Computed values

We ran a hybrid's calculation of manganese's light (HSE06 ΔSCF on r2SCAN+U's structure, scaled to measurement) on MgAl2S4 [No. 164] and found that its energy of Mn²⁺'s emission is 1.516 eV.
When Sr3Al2F12 [No. 230] is calculated with a hybrid's calculation of manganese's light (HSE06 ΔSCF on r2SCAN+U's structure, scaled to measurement), the energy of Mn²⁺'s emission is 2.31 eV.
We ran a hybrid's calculation of manganese's light (HSE06 ΔSCF on r2SCAN+U's structure, scaled to measurement) on Ag2Cd3Cl8 [No. 166] and found that its energy of Mn²⁺'s emission is 1.846 eV.
When Mg2SCl2 [No. 164] is calculated with a hybrid's calculation of manganese's light (HSE06 ΔSCF on r2SCAN+U's structure, scaled to measurement), the energy of Mn²⁺'s emission is 1.868 eV.
When MgSbO2Cl [No. 11] is calculated with a hybrid's calculation of manganese's light (HSE06 ΔSCF on r2SCAN+U's structure, scaled to measurement), the energy of Mn²⁺'s emission is 1.875 eV.
When Na3LiMg2Zn2F12 [I41/acd] is calculated with a hybrid's calculation of manganese's light (HSE06 ΔSCF on r2SCAN+U's structure, scaled to measurement), the energy of Mn²⁺'s emission is 1.88 eV.
When cubic perovskite TlMgF3 is calculated with a hybrid's calculation of manganese's light (HSE06 ΔSCF on r2SCAN+U's structure, scaled to measurement), the energy of Mn²⁺'s emission is 2.25 eV.
When Sr3(BO3)2 [R-3c] is calculated with a hybrid's calculation of manganese's light (HSE06 ΔSCF on r2SCAN+U's structure, scaled to measurement), the energy of Mn²⁺'s emission is 2.3 eV.